Computed values

MACE-MPA-0+D3(BJ) (machine-learned potential) predicts that BeCd3TeSe3 (space group R3m) has a mean atomic volume of 26.6 Å³ per atom.
WC gives bcc Ga (space group Im-3m) a mean atomic volume of 18.2 Å³ per atom. As measured, Ga (Cmcm) has a volume of 18.68 Å³/atom (257 K, diffraction).